DFT results

tetragonal CrMnCo<sub>2</sub> (P4/mmm, tetragonal) by DFT (r2SCAN) → unscreened plasma energy of free electrons 3.73 eV, least unscreened plasma energy over polarisations 3.66 eV, lowest plasmon 15.85 eV, sunlight absorbed by an opaque piece 41 %, daylight through a 10 nm film 17 %, width of hyperbolic range 0.00 eV
tetragonal CaPd<sub>2</sub>As<sub>2</sub> (I4/mmm, tetragonal) by DFT (r2SCAN) → electron phonon coupling lambda 0.57, three lowest branches share of lambda 50 %, superconducting temperature 1.2 K, superconducting temperature anisotropic 1.4 K, superconducting temperature by McMillan's formula 1.4 K, superconducting temperature by Allen and Dynes formula 1.4 K; vs observed: electron–phonon coupling constant = 0.474 (by McMillan's formula, inverted McMillan formula from Tc and the Debye temperature), superconducting temperature = 1.27 K (ThCr2Si2 type, collapsed tetragonal)
hexagonal La<sub>2</sub>RhPdP<sub>2</sub> (P-6m2, hexagonal) by DFT (r2SCAN) → shear modulus 42.0 GPa, Young's modulus 112 GPa, Poisson ratio 0.34, density 7.27 g/cm³, hydrostatic bulk modulus 113 GPa, universal anisotropy index 0.33
Na(110) on a PtSi(011) (MnP type) substrate by r2SCAN+rVV10 → work of separation 1.59 J/m², work of adhesion (at most twice the metal's surface energy) 0.53 J/m², contact angle 0 degrees, spacing 1.67 Å
orthorhombic KH<sub>3</sub>Se<sub>2</sub>O<sub>6</sub> (Pbcn, orthorhombic) by r2SCAN+rVV10 → electron mass (along a) 1.1 m_e, electron mass (along c) 1.4 m_e, electron mass (along b) 1.8 m_e
trigonal RhSF (P3m1, trigonal) by DFT (r2SCAN) → powder d 47.7 pm/V, largest d with pump and harmonic polarised alike 72.5 pm/V, Miller ratio 0.102 pm/V
Ta4RhIr3 (Pmmm) by DFT (r2SCAN) → unscreened plasma energy of free electrons 7.12 eV, least unscreened plasma energy over polarisations 6.91 eV, sunlight absorbed by an opaque piece 38 %, daylight through a 10 nm film 19 %, width of hyperbolic range 0.00 eV, mean interband ε2 from 800 to 2500 nm 14
orthorhombic Dy<sub>2</sub>HfS<sub>5</sub> (Pnma, orthorhombic) by DFT (r2SCAN) (remark: 4f levels left out) → energy above hull 5 meV/atom, density 6.84 g/cm³, formation energy with spin-orbit coupling -2.171 eV/atom
orthorhombic TiWSi<sub>4</sub> (F222, orthorhombic) by DFT (r2SCAN) → density 6.97 g/cm³, energy above competing phases 36 meV/atom, cohesive energy 5.61 eV/atom, states at Fermi level 0.26 per eV per atom
K2NiSnO4 (C2) by r2SCAN+U → electron mass (along b) 0.39 m_e, electron mass (normal to the ab plane) 0.40 m_e, electron mass (along a) 0.46 m_e
monoclinic KNF<sub>5</sub> (C2/m, monoclinic) by r2SCAN+rVV10 → gap slope with pressure -65.1 meV/GPa, calculated gap slope with log volume 0.77 eV, calculated least direct gap slope with log volume 0.88 eV, log moment slope with log volume 0.00, hydrostatic bulk modulus 11.8 GPa
cubic MnCoPtAl (F-43m, cubic) by DFT (PBEsol) → density of states within about 0.4 eV of the Fermi level 0.327 states/eV per atom, spin polarisation near the Fermi level 32.88 %, largest spin moment on one atom 3.309 μB
Pca21 CoAsS(010) on P-43m Cu3VSe4(100) by r2SCAN+rVV10 with HSE06 band edges → valence offset (film less substrate) -0.12 eV, conduction offset (film less substrate) -0.03 eV
monoclinic YScO<sub>2</sub>Se (P2<sub>1</sub>/m, monoclinic), CB electrons by r2SCAN + SOC → Seebeck coefficient at 900 K (doping 1e+18 per cm³) -674 μV/K, Seebeck coefficient at 900 K (doping 1e+19 per cm³) -476 μV/K, Seebeck coefficient at 900 K (doping 1e+20 per cm³) -282 μV/K, Seebeck coefficient at 900 K (doping 1e+21 per cm³) -115 μV/K
tetragonal MgPd<sub>5</sub>P<sub>4</sub> (P4/mbm, tetragonal) by r2SCAN+rVV10 → density 7.34 g/cm³, energy above competing phases 51 meV/atom, cohesive energy 4.35 eV/atom, states at Fermi level 0.28 per eV per atom
tetragonal TiVAu (P4/nmm, tetragonal) by r2SCAN + SOC → magnetic anisotropy constant -1.54 MJ/m³, magnetic anisotropy energy -0.47 meV per magnetic atom